Simulation summary

La₂Au₃Zn₆ (P6̄2m, hexagonal)
functional: r²SCAN
cell volume per atom: 20.1 Å3/atom

nordenskiöldine (CaSn(BO₃)₂)
functional: r2SCAN+U, scaled to measurement
r²SCAN+U emission energy Eem of Mn²⁺: 2.30 eV

beta-Mn₂V₂O₇
functional: PBEsol+U
maximum site-projected spin moment: 4.045 Bohr magnetons
expt.: Mn2V2O7 (alpha, triclinic, P-1): ordered moment = 5.19 μB (single crystal, for Mn, 4 K, single-crystal neutron diffraction refinement)

ScFeGa₃ (Pm3̄m, cubic), Si substitutional on Ga (10-fold site), 1 in 18
functional: GGA-PBEsol
density of states N(E) averaged over approximately EF ± 0.4 eV: 0.525 states/eV per atom
M_tot per cell: 0.000 Bohr magnetons
maximum site-projected spin moment: 0.000 Bohr magnetons

TiNb₂Mo₃ (Cmm2, orthorhombic), +3.6% biaxial strain in the (100) plane, other dimensions held
functional: MACE-MPA-0 (machine-learned potential)
lowest optical-branch frequency at the BZ center (negative for an imaginary mode): 50.28 cm⁻¹

CaMg₂MnSe₄ (I4/mmm, tetragonal)
functional: HSE
calculated energy band gap: 2.21 eV

Ba₂B₁₀O₁₇ (P1̄, triclinic)
functional: r²SCAN
cell volume per atom: 10.8 Å3/atom
expt.: volume = 10.64 Å³/atom (296 K, diffraction)

Sc6AsSe2S3 (C2/m)
functional: r²SCAN
calculated energy band gap: 0.00 eV

Co2V2O7 (P21/c)
functional: r2SCAN+U
critical temperature for antiferromagnetic order: 13 K
MFA critical temperature Tc: 29 K
Weiss temperature: 3.0 K
magnon band width: 7.2 meV
maximum spin wave speed c_max: 0.71 km/s
magnon velocity (minimum): 0.44 km/s

CaY₂F₈ (Fmm2, orthorhombic)
functional: r2SCAN shifted to the HSE06 gap
refractive index at 589 nm for light polarized along a: 1.48
refractive index along the b axis at 589 nm: 1.49
refractive index n in the crystallographic c direction at λ = 589 nm: 1.48

amorphous O₀.₆₆₆₇Ti₀.₃₃₃₃, N interstitial
functional: HSE
remark: this method missed its lab check; a learned potential made the glass
std. dev. over sites, vertical level vs. VBM, +1 → 0: 0.16 eV
std. dev. over sites, vertical level vs. VBM, 0 → +1: 0.11 eV
std. dev. over sites, vertical level vs. VBM, 0 → -1: 0.23 eV
std. dev. over sites, vertical level vs. VBM, -1 → 0: 0.53 eV
std. dev. over sites, vertical level vs. VBM, -2 → -1: 0.98 eV
std. dev. over sites, vertical level vs. VBM, -2 → -3: 0.39 eV

CaGeTe₂ (P4/mmm, tetragonal)
functional: r2SCAN+rVV10
D_calc: 5.20 g/cc
cohesive energy (E_coh): 3.74 eV/atom

V₆FeGa (Pm3̄, cubic)
functional: r²SCAN
average net Bader charge per V atom: 0.42 e
average net Bader charge per Fe atom: -1.36 e
average net Bader charge per Ga atom: -1.19 e

sigma-phase Nb₂Al(100) surface, top layer Al, then 2 Nb
functional: r²SCAN
vertical relaxation of surface aluminum (negative towards the centre of the slab): 0.02 Å

Pb₂S₃ (R3̄m, rhombohedral)
functional: rVV10
density of states N(E) averaged over approximately EF ± 0.2 eV: 0.567 states/eV per atom

Nb₃BP (Cmcm, orthorhombic)
functional: r²SCAN
B0: 211 GPa

Pb6SnSe7 (C2/m), neutral Pb-on-Se antisite (site 2 of 4), 42-atom cell, from the pure elements
functional: r²SCAN
defect formation energy: 3.06 eV

CaCuSi (I4₁md, tetragonal)
functional: r²SCAN
ħω_p: 4.63 eV
√⟨v_F²⟩: 6.85 ×10⁵ m/s
ρλ: 16.1 ×10⁻¹⁶ Ω m²
min. plasma freq.: 4.47 eV
largest principal plasma frequency: 4.94 eV
resistivity scaling figure of merit ρλ for the best axis: 16.0 ×10⁻¹⁶ Ω m²

TiB (Pnma)
functional: GGA-PBEsol
cell volume per atom: 10.4 Å3/atom
expt.: volume = 10.67 Å³/atom (diffraction)

C₄H₄N₆S₄Zn (P2₁2₁2₁, orthorhombic)
functional: r2SCAN+rVV10
energy above the convex hull: 215 meV per atom
cohesive energy (E_coh): 4.38 eV/atom
D_calc: 2.20 g/cc

amorphous As7Se93
functional: r2SCAN with HSE06's shift
remark: a learned potential made the glass; this method failed a lab check: Tauc gap, between like materials
calculated optical gap E_opt from Tauc extrapolation: 1.531 eV

Ba₂NiPt₆P (R3̄m, rhombohedral)
functional: r²SCAN
electronic density of states at the Fermi level N(EF): 0.44 per eV per atom

RbPbYTe₃ (P2₁/m, monoclinic)
functional: r2SCAN+rVV10
zz component of the Y electric-field-gradient tensor in its principal axis system: 1.06 ×10²¹ V/m²
electric field gradient asymmetry η at the yttrium nucleus: 0.83

Pb₃SnTe₄ (Pm3̄m, cubic)
functional: HSE
calculated smallest valence-to-conduction band separation at the same k-point: 0.36 eV

Rb₂Co₂NpS₄ (C2/m, monoclinic)
functional: r²SCAN
Rb 4p orbital occupancy per atom: 6.0
DOS-weighted average of E − EF over occupied Rb 4p states: -12.14 eV
Co 3d orbital occupancy per atom: 7.6
DOS-weighted average of E − EF over occupied Co 3d states: -2.47 eV
Np 6d orbital occupancy per atom: 2.2
Np 5f orbital occupancy per atom: 4.1

ordered MgSn₀.₅Ge₀.₅S₃ (R3, rhombohedral)
functional: SevenNet-l3i5 (machine-learned potential)
remark: without LO-TO splitting
top zone-centre optical mode: 332 cm⁻¹

ordered CdTe₀.₅S₀.₅ (I4̄2d, tetragonal)
functional: r2SCAN+rVV10
Cd RMS displacement per axis at 298 K: 0.146 Å
Te RMS displacement per axis at 298 K: 0.129 Å
S RMS displacement per axis at 298 K: 0.124 Å

ordered Ga₀.₅Al₀.₅N (Cm, monoclinic), +1.5% uniaxial strain along [100]
functional: r²SCAN
first-shell N bond distance (max.): 1.962 Å
average lateral strain: -0.358 %

Ba₂CaB₆O₁₂ (R3̄, rhombohedral), neutral B vacancy defect, B-rich
functional: r²SCAN
formation energy before geometry optimization: 10.95 eV
change in total magnetic moment: 1 Bohr magnetons

Y₅InSe₄ (I4/m, tetragonal)
functional: r2SCAN+rVV10
cell volume per atom: 24.9 Å3/atom

Nb₃Se₄ (P6₃/m, hexagonal)
functional: r²SCAN
zz component of the Nb electric-field-gradient tensor in its principal axis system: -3.98 ×10²¹ V/m²
electric field gradient asymmetry η at the niobium nucleus: 0.37
size of the Nb NMR quadrupolar coupling CQ: 30.8 MHz
highest nuclear quadrupole resonance frequency of niobium: 5.08 MHz

Sr₃NiAg (C2/m, monoclinic)
functional: r²SCAN
site-resolved magnetic moment (Ni): 0.32 Bohr magnetons